Simulation summary

Calculations on Cu3Fe4V6O24 (P1) with r²SCAN+U yield a hole effective mass mh* at 17° from [010] of 9.6 m0 and a hole effective mass at 8° from [111] of 25 m0.

Calculations on P4/mmm FePt(101) on Cmc21 Si2N2O(110) with r²SCAN+rVV10 (remark: this method failed a lab check: work of separation) yield a work per unit area to separate the interface into two free surfaces of 2.13 J/m^2.

Calculations on Mg3NiGa3Ge2 (P-62m) with DFT-r2SCAN yield a R at λ = 450 nm of 59 %, a R at λ = 550 nm of 63 %, a R at λ = 633 nm of 67 % and a R at λ = 650 nm of 67 %.

With HSE06 with spin–orbit coupling, we obtain for L12 LuAl3 an undoped Seebeck coefficient α at 300 K (scattering rate ∝ DOS) of 7 μV/K, an undoped Seebeck coefficient α at 600 K (scattering rate ∝ DOS) of 6 μV/K and an undoped Seebeck coefficient α at 900 K (scattering rate ∝ DOS) of 5 μV/K.

Calculations on Al2InGaN4 (I-4) with DFT-PBEsol yield a Hill shear modulus of 95.56 GPa, a Young's modulus (Voigt–Reuss–Hill average) of 243.6 GPa, a ΔH_mix relative to In3GaN4 (I-42m) and Al3GaN4 (I-42m) of 18.16 meV per atom, a Poisson's ratio (Hill) of 0.274, an estimated Vickers hardness (empirical correlation) of 14.43 GPa and a speed of sound (longitudinal, polycrystalline) of 7.698 km/s.

With r²SCAN with HSE06 band edges, we obtain for the interface between crystalline Mo3ZrN4 and amorphous ZrO2 (remark: a learned potential made the glass; doubtful) a p-type Schottky barrier of 4.275 eV.

With DFT-r2SCAN, we obtain for 2H-CuGaO2 (P63/mmc) a Frohlich constant for electrons of 0.789, an electron polaron binding energy of 56 meV, a polaronic electron mass of 0.57 m0, an αh of 2.55 and a binding energy of the hole polaron of 190 meV.

Calculations on a 2D slab of In2Te3 (indium sesquitelluride) (C2/m) (2 layers) with HSE06+D3 yield a VBM depth below vacuum of 5.30 eV.

With HSE06+D3, we obtain for GeSe2 (germanium(IV) selenide) (C2/c) a volume per atom of 27.4 Å3/atom.

With r²SCAN+rVV10 shifted to the HSE06 gap, we obtain for K2Pu3Cl8 (C2/m) an index of refraction at 589 nm for light polarized 3° from the c-axis of 1.30, a RI at 589 nm (along b) of 1.26 and a refractive index at 589 nm nearly parallel to a* of 1.88.

Calculations on BaGeSi3O9 (P-6c2) with GW (G0W0 from r²SCAN) yield a calculated bandgap of 7.36 eV.

Calculations on amorphous Si30Te50S20 with r²SCAN+rVV10 (remark: a learned potential made the glass; this method failed its lab check; its conductivities tend to be low) yield an Allen–Feldman thermal conductivity κAF at 300 K of 0.116 W/(m K) and a 300 K thermal diffusivity of 0.106 mm²/s.

With DFT-r2SCAN, we obtain for Al32O (Pm-3m) (no spin) a ρ_calc of 2.83 g/cm^3, an atomization energy per atom of 3.63 eV per atom and a DOS(EF) of 0.383 per eV per atom.

Calculations on BaMgC2N4 (R-3m) with mBEEF yield a volume per atom of 15.4 Å3/atom.

With DFT-HSE06, we obtain for Al on Sc's site in cubic Sc2O3 (Ia-3) an E(+/0) - E_VBM of 0.49 eV, an E_CBM - E(+/0) of 5.21 eV, an E(0/−) - E_VBM of 5.58 eV and an E_CBM - E(0/−) of 0.12 eV.

Calculations on HfZrAuN (Cmcm) with DFT-r2SCAN yield a formation energy from the elements of -1.31 eV per atom.

Calculations on Pm-3m FeNi3(100) on Pm-3m CsPbF3(100) with r²SCAN+rVV10 with HSE06 band edges (remark: this method failed a lab check: a barrier's change between two metals on one substrate) yield a p-type Schottky barrier of 1.27 eV.

With DFT-r2SCAN, we obtain for RbLiZn3O4 (Cm) a compression modulus of 94 GPa.

Calculations on BN (R3m) with DFT-HSE06 yield a calculated Eg (direct) of 9.42 eV. In the lab, BN (hexagonal (h-BN), P63/mmc) shows a smallest direct gap of 6.4 eV (film, 300 K, photocurrent spectroscopy).

Calculations on SrBr2 (strontium dibromide) (Pnma) with r²SCAN+rVV10 shifted to the HSE06 gap yield an index of refraction along a at a wavelength of 589 nm of 1.80, a RI at 589 nm (along b) of 1.80 and a n (E ∥ c, λ = 589 nm) of 1.81.

Calculations on Sr2CuO2Cl (R-3m) with DFT-r2SCAN yield a volume per atom of 21.3 Å3/atom. When Sr2CuO2Cl (P3121) is measured, the volume is 21.34 Å³/atom (diffraction).

With r²SCAN+rVV10, we obtain for K5PdO2I (P4/mmm) an average partial charge on potassium by Bader partitioning of 0.77 e, an average partial charge on palladium by Bader partitioning of -0.37 e, an average partial charge on oxygen by Bader partitioning of -1.33 e and an average partial charge on iodine by Bader partitioning of -0.83 e.

With r²SCAN+rVV10, we obtain for SnGeO3 (R-3) (at 300 K) a cubic anharmonic force as a percentage of the harmonic force at classical thermal displacements of 14, a four-phonon percentage of the total scattering rate of heat-carrying phonons of 2 and a 100 × κC/(κP + κC) of 1.

Calculations on γ-nitrate of potash with DFT-r2SCAN yield a Ps of 12.2 μC cm⁻², an upper bound on the polarization switching barrier of 27.5 meV per atom, an upper bound to the double-well depth of the polar distortion of 27.5 meV per atom, an upper limit of the intrinsic coercive field of 38.4 MV/cm and an energy difference ΔE (non-polar reference minus polar structure) of 27.5 meV per atom. Experimentally, KNO3 (R3m) has a spontaneous polarisation of 8 μC/cm² (along [001]).

With r²SCAN with spin–orbit coupling, we obtain for Co2Ni9Pd (P4/mmm) a MAE density of -1.05 MJ/m³, a MAE of -0.078 meV per magnetic atom and a magnetic polarization J (spin only) of 0.95 T.

Calculations on the (211) surface of BaAg2GeS4 (I-42m) with DFT-r2SCAN yield a surface energy γ of 0.48 J/m^2.

Calculations on Ba2NiRhO6 (Fm-3m) with r²SCAN+U yield an average partial charge on barium by Bader partitioning of 1.60 e, an average partial charge on nickel by Bader partitioning of 1.41 e, an average partial charge on rhodium by Bader partitioning of 1.93 e and an average partial charge on oxygen by Bader partitioning of -1.09 e.

With BLYP, we obtain for 2H-YCuO2 (P6_3/mmc) (-0.5% biaxial strain in the (0001) plane) a volume per atom of 16.0 Å3/atom.

With DFT-r2SCAN, we obtain for Mn2Pd2PtCu2 (C2/m) a principal component of the electric field gradient at the manganese site of 1.76 ×10²¹ V/m², a Mn quadrupolar asymmetry parameter ηQ of 0.77, an absolute value of eQV_zz/h at the manganese nucleus of 14.0 MHz, a highest zero-field quadrupole resonance frequency of the Mn nuclei of 3.85 MHz, a principal component of the electric field gradient at the palladium site of 2.84 ×10²¹ V/m² and a Pd quadrupolar asymmetry parameter ηQ of 0.33.

With r²SCAN+rVV10, we obtain for Im-3m Li(111) on Fm-3m Co(111), fit 2 a work per unit area to separate the interface into two free surfaces of 2.18 J/m^2, a minimum atom–atom distance between film and substrate of 2.50 Å and a contact potential difference of -2.28 eV.

Calculations on LuNbO4 (lutetium orthoniobate) (P2_1/c) with r²SCAN+D3(BJ)-ATM yield a harmonic mean of the directional hole effective masses of 0.928 m0.

Calculations on AlB2-type manganese diboride with optB86b-vdW+SOC yield an electronic DOS in a window of about ±0.4 eV centered on the Fermi energy of 0.277 states/eV per atom, a maximum local spin moment of 2.348 μ_B and a largest absolute orbital contribution to an atom's magnetic moment of 0.009 μ_B. In experiments on it, the ordered moment is 2.6 μB (powder, for Mn, neutron diffraction).